DFT results

Q: What does r2SCAN meta-GGA give for RuB [Immm]?
A: The volume is 10.2 Å³/atom.

Task: estimate the r2SCAN+rVV10 result for Mo2NbSi6 [C222].
Answer: volume 13.7 Å³/atom

Q: What does r2SCAN meta-GGA give for ZrAuAl [P-6m2]?
A: The volume is 18.5 Å³/atom.

Task: estimate the r2SCAN meta-GGA result for BGa2 [P1].
Answer: volume 15.8 Å³/atom

Q: What does r2SCAN meta-GGA give for Co4Pt5Zn [P4/mmm]?
A: The volume is 13.5 Å³/atom.

Task: estimate the r2SCAN meta-GGA result for Zr2FePdBi2 [I-42d].
Answer: volume 21.2 Å³/atom

Task: estimate the r2SCAN+D3(BJ) result for C9H7N5 [P-1] (P = 3 GPa) (remark: doubtful: the cell isn't fully relaxed).
Answer: volume 8.6 Å³/atom
Measurements on C9H7N5 (P-1) at ambient pressure find a volume of 10.68 Å³/atom (293 K, diffraction).

Q: What does PET-OMat-S (machine-learned potential) give for F4Rb2Ta [Fmmm]?
A: The volume is 19.8 Å³/atom.

Q: What does r2SCAN meta-GGA give for Sr2NiRhZn6 [Fm-3m]?
A: The volume is 20.8 Å³/atom.

Task: estimate the DFT (PBEsol) result for Al4NSb3 [I-42m] (uniaxial strain ε = +4.5% along [110]).
Answer: volume 23.0 Å³/atom

Q: What does r2SCAN meta-GGA give for CdLu6O12Sn [R3]?
A: The volume is 13.4 Å³/atom.

Task: estimate the r2SCAN+rVV10 result for GeS3Sn2 [Pnma].
Answer: volume 23.4 Å³/atom